Computed values

| crystal | symmetry | system | experimental value | theory | equilibrium volume V0 (GGA-PBE) [Å³/atom] | ΔEf (PBE) [eV per atom] |
|---|---|---|---|---|---|---|
| KInO2 | I-42d | compare: structure | - | GGA-PBE | 18.89 | -1.505 |
| WTe2 | R-3m | compare: structure | WTe2 (Pmn21): formation enthalpy = -38 kJ/mol (single crystal, 298.15 K, fluorine combustion calorimetry) | GGA-PBE | 29.37 | -0.067 |
| α-NaOH | Cmcm | compare: structure | formation enthalpy = -425.8 kJ/mol (298 K); NaOH (P21/m): volume = 10.98 Å³/atom (diffraction) | GGA-PBE | 11.37 | -1.318 |